Calculated properties

tetragonal Al2GeTe (space group I-42d, No. 122) | HSE06 | ΔE_f -0.28 eV atom⁻¹
rhombohedral KIO3 (potassium iodate) (space group R3c, No. 161) | r2SCAN | ν of the strongest IR band 717 1/cm | intensity of the strongest IR band 1652 km/mol | total infrared intensity 2414 km/mol | highest polar LO phonon frequency 812 1/cm
rhombohedral AuPd2Sc4Zn (space group R-3m, No. 166) | r2SCAN | spectral width of the indefinite-permittivity range 0.00 eV | ⟨ε_2^inter⟩ (800–2500 nm) 20
Y2CrO5 (space group Pnma) | r2SCAN+U shifted to the HSE06 gap | direct absorption edge (α = 1 μm⁻¹) 3.43 eV | computed offset of the absorption onset above the band gap 0.49 eV | direct absorption edge (α = 10 μm⁻¹) 4.45 eV | coefficient of direct absorption for 589 nm light 0.00 per μm | ideal solar cell efficiency η (thickness L = 0.5 μm, direct absorption) 1.2 %
melt-quenched amorphous tin zinc tungsten oxide (Zn/(Sn+Zn+W) = 0.26, W/(Sn+Zn+W) = 0.07) | r2SCAN+rVV10 (remark: a learned potential made the glass) | density ρ 6.358 g/cm³ | Young's modulus E 111 GPa | mean cationic coordination number ⟨CN⟩ 5.43 | mean bond distance 2.033 Å | formation energy -1.76 eV atom⁻¹
orthorhombic Mg3Zr13 (space group Amm2, No. 38) | r2SCAN | DOS at E_F 0.86 per eV per atom
rhombohedral B6O (hexaboron monoxide) (space group R-3m, No. 166) | r2SCAN | density ρ 2.62 g/cm³ | energy relative to the most stable decomposition products -40 meV/atom | cohesion energy 6.43 eV atom⁻¹; vs expt.: density = 2.64 g/cm³ (B4C type, powder)
monoclinic AsAuO4 (space group C2/c, No. 15), chlorine at the oxygen position, 8f (0.02, 0.23, 0.07) | r2SCAN with HSE06 band edges (remark: further charges may be stable) | charge-state transition level (+/0) referenced to the VBM 2.23 eV | charge-state transition level (+/0) under the CBM 1.48 eV | charge-state transition level (0/−) referenced to the VBM 3.25 eV | charge-state transition level (0/−) under the CBM 0.47 eV
TlInTiF6 (space group Cm), (010) surface, 12.1 Å film | r2SCAN | computed E_g 2.67 eV
Sb2TeSe2 (space group R3m), electrons | HSE06 with spin–orbit coupling | Seebeck coefficient S at T = 900 K and doping concentration 1e+19 cm⁻³ -194 μV K⁻¹ | Seebeck coefficient S at T = 900 K and doping concentration 1e+20 cm⁻³ -157 μV K⁻¹
orthorhombic Mg2GeO4 (magnesium orthogermanate) (space group Imma, No. 74) | r2SCAN | net magnetization 0.00 Bohr magnetons per atom
Sr3LaPt8 (space group R3m) | r2SCAN | bulk modulus B_0 136 GPa
tetragonal Al7CuSr2 (space group P-4m2, No. 115) | r2SCAN | ε′(633 nm) 1.3 | optical dielectric constant (imaginary part, 633 nm) 31
tetragonal MgNi2Zr (space group P4/mmm, No. 123) | r2SCAN | ΔE_f -0.25 eV atom⁻¹
orthorhombic Ge2Rh4Y (space group Pnma, No. 62) | r2SCAN | shear modulus G 65 GPa | elastic modulus 174 GPa
Nb2S9 (space group P-1) | perturbation theory (r2SCAN) | electronic dielectric constant supplied to AMSET 6.5
rhombohedral CeRbSeTe (space group R3m, No. 160) | r2SCAN+rVV10 shifted to the HSE06 gap | n_∞ 2.21 | ε_∞ 4.87 | optical constant n at 589 nm 2.33 | long-wavelength birefringence 0.113 | Δn at 589 nm 0.151 | direct absorption edge (α = 1 μm⁻¹) 2.53 eV
K2ZnSi4O10 (space group P212121) | r2SCAN | Bader partial charge averaged over K sites 0.89 e | Bader partial charge averaged over Zn sites 1.34 e | Bader partial charge averaged over Si sites 3.33 e | Bader partial charge averaged over O sites -1.65 e
TmFeO3 (space group Pnma) | r2SCAN+U | hole effective mass along the a axis 2.4 m₀ | hole eff. mass (c direction) 2.7 m₀ | effective hole mass parallel to b 7.7 m₀
B1 cadmium(II) selenide, under biaxial strain of -1% in the (001) plane | r2SCAN | atomic volume 22.7 Å^3/atom; vs expt.: unstrained CdSe (P63mc): volume = 28.05 Å³/atom (diffraction)
monoclinic BiLiSe4Sn2 (space group P2/m, No. 10) | r2SCAN+rVV10 | λ_dip (reflectance) 490 nm | dip reflectivity R_dip 50 %
trigonal Ge2Na2O7Pb2 (space group P-3, No. 147) | r2SCAN with spin–orbit coupling | spin splitting ΔE_VB 0.00 meV | valence-band spin-splitting constant 0.00 eV Å | magnitude of the conduction-band spin splitting 0.00 meV | conduction-band spin-splitting constant α 0.00 eV Å
trigonal NaNi2S3 (space group P-3m1, No. 164) | r2SCAN | hull distance 21 meV/atom | cohesion energy 3.87 eV atom⁻¹ | density ρ 3.59 g/cm³
cubic Ca3BiN(100) on top of monoclinic HZO(001) [ferroelectric hafnia (100)] | r2SCAN+rVV10 with HSE06 band edges | valence band offset of Ca3BiN with respect to HfZrO4 5.10 eV
MoS0.743Se1.257 (space group R3m, No. 160), random substitutional alloy | r2SCAN+rVV10 | ΔE_f -0.84 eV atom⁻¹
monoclinic BaH7Ta (space group P21, No. 4) | r2SCAN | hull distance 0.0 meV/atom | cohesion energy 3.32 eV atom⁻¹ | density ρ 5.60 g/cm³ | formation energy with SOC -0.393 eV atom⁻¹
monoclinic IrLa2Rh (space group P21/m, No. 11) | r2SCAN | ⟨ε_2^inter⟩ (800–2500 nm) 39
monoclinic B2Pd5 (space group C2/c, No. 15) | r2SCAN | ρ_ph(300 K) along the best-conducting direction (r2SCAN) 17.51 μΩ·cm
SrLa2ZrO6 (space group R3) | r2SCAN | square root of the per-axis mean-square displacement (MSD) of Sr at 298 K 0.083 Å | square root of the per-axis mean-square displacement (MSD) of La at 298 K 0.080 Å | square root of the per-axis mean-square displacement (MSD) of Zr at 298 K 0.069 Å | square root of the per-axis mean-square displacement (MSD) of O at 298 K 0.095 Å
orthorhombic NbSn6V2 (space group C222, No. 21) | PET-OMat-S (machine-learned potential) | arithmetic mean of the Voigt and Reuss shear moduli 55.52 GPa | isotropic Young's modulus in the Voigt–Reuss–Hill (VRH) scheme 139.2 GPa | Poisson's ratio from the Hill-averaged bulk and shear moduli 0.254 | v_L (polycrystal) 4.519 km s⁻¹ | transverse elastic wave velocity in the polycrystal 2.595 km s⁻¹ | elastic-constant Debye temperature T_D 314.6 K
rhombohedral CrMn2O6Zn (space group R3, No. 146) | CHGNet 0.3.0 (machine-learned potential) (remark: without LO-TO splitting) | top zone-centre optical mode 480 1/cm
triclinic CuC12N4H8Br2 (space group P-1, No. 2) | r2SCAN+rVV10 | Cu atomic magnetic moment μ(Cu) 0.57 μ_B | Br atomic magnetic moment μ(Br) 0.09 μ_B